Computed values

crystal & space group & case & theory & remark & result & observed \\
\hline
BaLiCuSi & R3m, #160 & - & MS-B86bl & - & volume 22.5 Å³/atom & - \\
Re(0001)–HfO2(001) (baddeleyite structure) interface & - & - & r²SCAN+rVV10 & this method failed a lab check: a work of adhesion's change between two substrates & work of separation 1.82 J/m²; work of adhesion (at most twice the metal's surface energy) 1.82 J/m²; contact angle 116 degrees & - \\
CsCaPuF6 & Imma, #74 & - & r²SCAN+U & - & quadrupole coupling size (Ca) 3.40 MHz; highest NQR line (Ca) 0.718 MHz & - \\
Ti2Sn & I4/mmm, #139 & - & r2SCAN & - & interband ε2 (0.5 eV) 35; interband ε2 (0.75 eV) 37; interband ε2 (1 eV) 45; interband ε2 (1.25 eV) 35; interband ε2 (1.5 eV) 28; interband ε2 (2 eV) 21 & - \\
Fm-3m Ag(110) on Fm-3m PbF2(111), fit 2 & - & - & r²SCAN+rVV10 with HSE06 band edges & this method failed a lab check: a barrier's change between two metals on one substrate & electron barrier 1.68 eV; hole barrier 3.75 eV & - \\
RbPbSbBr6 & P312, #149 & - & r²SCAN+rVV10 & - & band centre from the valence band top (filled shells, Sb 5s) -7.34 eV; electrons per atom (filled shells, Sb 5p) 2.1; electrons per atom (filled shells, Br 4p) 5.4; band centre from the valence band top (filled shells, Br 4p) -1.74 eV & - \\
K2ReS4 & P21/m, #11 & - & r²SCAN+rVV10 & - & mean Bader charge (K) 0.84 e; mean Bader charge (Re) 1.34 e; mean Bader charge (S) -0.75 e & - \\
AgCuAl2S4 & I-42m, #121 & sulfur monovacancy (VS), optimal growth conditions for forming the defect & r²SCAN with HSE06 band edges & - & formation energy with Fermi level in mid gap 2.10 eV & - \\
cadmium arsenate (Cd3(AsO4)2) & P21/c, #14 & molybdenum substituting for arsenic (MoAs), at (0.39, 0.09, 0.19), Wyckoff 4e, for the growth condition that minimizes the defect's E_f & r²SCAN with HSE06 band edges & further charges may be stable & formation energy with Fermi level at valence band top (charge +1) -2.56 eV; formation energy with Fermi level at valence band top (charge 0) 0.91 eV & - \\
Pd2Al2O7 & C2/m, #12 & (1 0 0)-oriented surface & r2SCAN & - & surface ionization energy 7.88 eV & - \\
ordered Hf0.5Zr0.5Rh2Zn & P4/mmm, #123 & - & r2SCAN & - & mean Bader charge (Hf) 1.74 e; mean Bader charge (Zr) 1.71 e; mean Bader charge (Rh) -0.98 e; mean Bader charge (Zn) 0.24 e & - \\
NaZnInCl4 & P21/m, #11 & - & r²SCAN+rVV10 & - & electron mass (at 2° from c) 0.69 m_e; electron mass (along b) 1.1 m_e; electron mass (at 2° from the normal to the bc plane) 2.6 m_e & - \\
Bi3Sb2Te2 & C2/m & - & r²SCAN+rVV10 & - & elastic constant (C46) 8.2 GPa & - \\
Sc3Te2Se2 & C2/m, #12 & - & r²SCAN+rVV10 & - & permittivity at 633 nm (ε1) 9.5; permittivity at 633 nm (ε2) 3.9 & - \\
amorphous Zn60In40 oxide & - & - & r²SCAN+rVV10 & a learned potential made the glass; this method failed its lab check; its conductivities tend to be low & Allen-Feldman thermal conductivity (100 K) 0.458 W/(m K); Allen-Feldman thermal conductivity (150 K) 0.585 W/(m K); Allen-Feldman thermal conductivity (200 K) 0.670 W/(m K); Allen-Feldman thermal conductivity (250 K) 0.727 W/(m K); Allen-Feldman thermal conductivity (400 K) 0.812 W/(m K); Allen-Feldman thermal conductivity (500 K) 0.837 W/(m K) & - \\
La(CN2)F & P21/m, #11 & at a temperature of 600 K & r2SCAN & - & cubic forces at classical thermal displacements percent of harmonic 21; four phonon percent of heat carrying phonons scattering 22; tunnelling percent of conductivity 27 & - \\
Ca8Te3SeF8 & C2/m, #12 & - & SevenNet-0 (machine-learned potential) & - & volume 19.6 Å³/atom & - \\
Y4Al3Sn & Pmm2, #25 & - & r2SCAN & - & magnetisation 0.066 T; spin polarisation at Fermi level 3 % & - \\
Ti6Co5Ir & Immm & - & r2SCAN & - & mean Bader basin volume (Ti) 9.7 Å³; mean Bader basin volume (Co) 16.5 Å³; mean Bader basin volume (Ir) 23.2 Å³ & - \\
EuIrGe3 & I4mm & - & PBE+D3 & in its own antiferromagnetic order & net magnetic moment 0.00 μB/atom & saturation moment per atom = 1.4 μB (single crystal, in a saturating field, high-field magnetization) \\
Sc2Y3AlN6 & Cmmm & - & EV93 & - & calculated smallest direct gap 0.657 eV & - \\
Ag9Zn & Pmmm & - & PET-MAD-S 1.6 (machine-learned potential) & without LO-TO splitting & highest zone-center phonon frequency 159 cm-1 & - \\
RuRh2Ga3 & P-3m1, #164 & - & r2SCAN & - & electrons per atom (filled shells, Ru 4d) 7.6; band centre from the Fermi level (filled shells, Ru 4d) -2.33 eV; electrons per atom (filled shells, Rh 4d) 8.4; band centre from the Fermi level (filled shells, Rh 4d) -2.96 eV; electrons per atom (filled shells, Ga 4s) 0.9; band centre from the Fermi level (filled shells, Ga 4s) -7.94 eV & - \\
Ba3Sr2Mg3 & Immm, #71 & - & r2SCAN & - & field gradient Vzz (Sr) 2.97 ×10²¹ V/m²; quadrupole coupling size (Sr) 21.9 MHz; highest NQR line (Sr) 3.63 MHz & - \\